Simulation summary

Calculations on cubic perovskite NaCaF$_3$ with DFT-PBEsol yield a computed E$_g$ (direct) of 5.262 eV.

With PET-OMat-S (machine-learned potential), we obtain for zinc-blende AlP a volume of 21 Å³/atom.

Calculations on ordered Mg$_{0.5}$Zn$_{0.5}$O in #156 (+1.5% biaxial strain in the (0001) plane) with DFT-PBEsol yield a volume of 12 Å³/atom.

When TiSi2 (Fddd) is measured, the volume is 14.14 Å³/atom (diffraction). Calculations on C54 TiSi2 in Fddd with DFT (r2SCAN) yield a volume of 14 Å³/atom.

Calculations on RbAgScF$_6$ in #74 with r2SCAN+rVV10 yield a computed minimum direct energy gap of 1.03 eV.

Calculations on a neutral native germanium interstitial (Ge$_\text{i}$) in hexagonal-diamond Ge (48-atom cell) with vdW-DF-cx (remark: doubtful) yield a net spin magnetization integrated over the cell of 0.000 μ_B.

Calculations on K$_2$F$_3$ in #139 with G0W0 with spin-orbit coupling yield a computed E$_{gap}$ of 5.4 eV.

Calculations on ordered TlBa$_{0.5}$Ca$_{0.5}$PO$_4$ in #164 with hybrid DFT (HSE06) yield a computed minimum direct energy gap of 5.20 eV and a density of 6.06 g cm⁻³.

In the lab, FeGe2 (I4/mcm) shows a density of 7.7 g/cm³ (tetragonal). With DFT (r2SCAN), we obtain for CuAl2-type FeGe$_2$ a density of 7.78 g cm⁻³, an E$_{compound}$ − E$_{competing}$ phases of 130 meV atom⁻¹, an atomisation energy per atom of 4.05 eV/atom and an electronic DOS g(E$_F$) of 0.15 per eV per atom.

With DFT (r2SCAN), we obtain for AgRhS$_2$ in #160 a density of 6.29 g cm⁻³ and an E$_{compound}$ − E$_{competing}$ phases of 38 meV atom⁻¹.

As measured, BaTiO3 (P4mm) has a band gap of 3.1 eV (single crystal). Calculations on tetragonal BaTiO$_3$ in #99 with hybrid DFT (HSE06) yield a computed E$_{gap}$ of 3.2 eV.

Calculations on Na$_3$TaO$_4$ in #13 with DFT (r2SCAN) yield a pressure derivative of the highest zone-centre vibrational frequency of 3.47 cm⁻¹ per GPa, a mode Grüneisen parameter of the highest-frequency zone-center phonon of 0.36, a Raman pressure coefficient ∂ω/∂p (highest-frequency Raman line) of 3.47 cm⁻¹ per GPa, a minimum Grüneisen parameter of zone-center modes above 50 cm⁻¹ of 0.36, a bulk modulus from hydrostatic compression of 79 GPa and a highest Γ-point phonon frequency without LO–TO splitting of 750 1/cm.